Formula, Symmetry, Case, observed, Method, Remark, Result
rhombohedral ZnCdTi2O6, R3, "superlattice, 2/2 stacking", -, GGA-PBEsol, -, heat of formation -2.34 eV/atom
orthorhombic Cs2CuP, Cmcm, -, -, r²SCAN+rVV10, -, elastic stiffness constant C44 19.7 GPa; elastic stiffness constant C55 5.6 GPa; elastic stiffness constant C66 1.0 GPa
SnGe3, Pmm2, "(110) surface, 10.6 Å film, hydrogen-capped", -, r²SCAN+D3(BJ)-ATM, -, E_vac − E_VBM 4.64 eV
monoclinic Sc3Ga3Al, C2/m, -, -, r²SCAN, -, crystallographic density Dx 4.60 g/cm3; energy relative to competing phases 37 meV per atom; cohesive energy 4.09 eV/atom; total DOS at the Fermi energy 0.52 per eV per atom
hexagonal lutetium(III) phosphate, P6_222, -, "LuPO4 (I41/amd): refractive index = 1.675 (at 589 nm, in the basal plane)", "r²SCAN, of the electrons alone, at long wavelengths", -, Δn 0.082; n 1.676
SrCa3Ti4O12, Pm, -, -, r²SCAN, -, E_above_hull 11 meV per atom; cohesive energy 6.48 eV/atom; crystallographic density Dx 4.32 g/cm3
tetragonal promethium fluoride, I4/mmm, -, -, r²SCAN, 4f levels left out, E_above_hull 186 meV per atom; crystallographic density Dx 7.43 g/cm3
cubic Mg2Rh6C, Fm-3m, -, -, HSE, doubtful: it includes the strain energy of another functional's geometry, heat of formation -0.39 eV/atom
Cd6PdO8, Fm-3m, -, -, r²SCAN, -, E_above_hull 0.0 meV per atom; cohesive energy 3.35 eV/atom; crystallographic density Dx 7.47 g/cm3
tetragonal BiNiRhO6, P4_2nm, -, -, r²SCAN+U, -, Pugh's ductility index (B/G) 2.37; speed of sound (longitudinal) 6.02 km/s; transverse wave speed cT 3.13 km/s; average elastic wave velocity vm 3.50 km/s; Debye temperature θD 462 K; amorphous limit of the lattice thermal conductivity 1.3 W/(m·K)
rhombohedral CrRh, R-3m, -, -, MACE-MPA-0 (machine-learned potential), not the ground state; without LO-TO splitting, ω_max(Γ) 175 cm⁻¹
BaSrMgSi2O7, P21, "Al on Si's site, site 2a at 0.46 0.2 0.88", -, r²SCAN with HSE06 band edges, -, 300 K emission peak width (FWHM) for capture of a CBM electron by the 0 charge state 0.73 eV
rhombohedral Ti2Ni2Zn3, R-3m, -, -, r²SCAN, -, Ti 3d PDOS at EF (states/eV/Ti atom) 0.72; Ni 3d PDOS at EF (states/eV/Ni atom) 0.16; Zn 3d PDOS at EF (states/eV/Zn atom) 0.011
YRu2, Fd-3m, -, -, r²SCAN, the magnetic order is undecided, magnetic moment per atom 0.11 μB/atom
Fd-3m YIr2(110)/F-43m YNiBi(110) interface, -, -, -, r²SCAN+rVV10, -, shortest distance across the interface 2.32 Å; interface dipole potential 0.74 eV
largely disordered Tl3Ta on amorphous HfSiO4, -, -, -, r²SCAN with HSE06 band edges, a learned potential made the glass; doubtful, hole barrier height 4.54 eV
cubic Co7Pd, Fm-3m, -, -, r²SCAN, -, elastic stiffness constant C11 262 GPa; elastic stiffness constant C12 172 GPa; elastic stiffness constant C44 142 GPa
orthorhombic GaAlN2, Pmc2_1, -, -, r²SCAN, -, "lattice thermal conductivity along the most conductive direction at 300 K (BTE, r2SCAN) 157.15 W/(m·K); κL(isotopically pure)/κL(natural) − 1 (r2SCAN, 300 K) 5.4 %"
Pb2HgF6, Immm, -, -, GGA-PBEsol, -, heat of formation -2.04 eV/atom
monoclinic Y2SnSe4, C2/m, -, -, r²SCAN+rVV10, -, cv at 298 K 0.276 J/g·K
Y5CS4, I4/mmm, -, -, r²SCAN, -, Y 4d PDOS at EF (states/eV/Y atom) 0.53; C 2p PDOS at EF (states/eV/C atom) 0.10; S 3p PDOS at EF (states/eV/S atom) 0.062
monoclinic Tm2V3Ge4, P2_1/c, -, -, r²SCAN, 4f moments left out, magnetic moment per atom 0.00 μB/atom
rhombohedral Sr3La(BO3)3, R-3, -, -, "an estimate of Ce³⁺'s light (r²SCAN+U ΔSCF and a learned potential's force constants, scaled to measurement)", -, predicted energy of the 5d–4f luminescence of Ce³⁺ 2.28 eV
monoclinic CoGa2TeO6, C2/c, -, -, r²SCAN+U, -, θCW -2.3 K
tetragonal Sr2MnO2F2, I4/mmm, fixed Sr2CuO2F2 cell, -, BLYP, -, magnetic moment per atom 0.47 μB/atom
triclinic samarium orthoborate, P-1, "zirconium replacing samarium, on the 2i (0.44, 0.22, 0.81) site", -, r²SCAN with HSE06 band edges, -, zero-phonon line for hole capture in charge state 0 4.99 eV; mean phonon energy ħω for hole capture at q = 0 81 meV; photoluminescence peak energy for radiative recombination of a valence-band hole with the defect in charge state 0 3.87 eV
hexagonal Ge3Sb2O9, P6_3/m, CB electrons, -, HSE06 + spin-orbit coupling, -, 900 K Seebeck coefficient when doped to 1e+18 carriers per cubic centimeter -702 μV/K; 900 K Seebeck coefficient when doped to 1e+19 carriers per cubic centimeter -503 μV/K; 900 K Seebeck coefficient when doped to 1e+20 carriers per cubic centimeter -306 μV/K; 900 K Seebeck coefficient when doped to 1e+21 carriers per cubic centimeter -113 μV/K
orthorhombic CoCu5, Cmmm, fixed PdCu5 cell, -, GGA-PBEsol, -, frequency of the lowest Γ-point optical mode (negative values denote imaginary frequencies) 142.4 cm⁻¹
tetragonal Ba4Zr3O10, I4/mmm, "zirconium-site vacancy, 4e site (0, 0, 0.14)", -, r²SCAN with HSE06 band edges, further charges may be stable, 300 K emission peak width (FWHM) for capture of a CBM electron by the -3 charge state 0.53 eV
monoclinic C18H8N4S2, C2/m, P = 1 GPa, -, HISS, -, calculated direct band gap 2.074 eV
triclinic Ag2Au5Zn4, P-1, -, -, r²SCAN, -, ωp 5.82 eV; root-mean-square Fermi velocity 9.34 ×10⁵ m/s; ρ·λ 14.4 ×10⁻¹⁶ Ω m²; lowest plasma frequency ωp 5.43 eV; plasma frequency along the direction where it is highest 6.16 eV; electrical resistivity times electron mean free path (ρ·λ) for transport along the best axis 13.5 ×10⁻¹⁶ Ω m²
orthorhombic Ag5AuZn6, Immm, -, -, r²SCAN, -, worst-axis ρ0λ 11.0 ×10⁻¹⁶ Ω m²